vacancy-ordered double perovskite Rb2WCl6 [Fm-3m] by DFT (PBEsol) (remark: without LO-TO splitting) → highest-frequency Γ mode without LO–TO splitting 349 1/cm; vs experiment: highest zone-centre phonon = 348 cm⁻¹ (powder, Raman)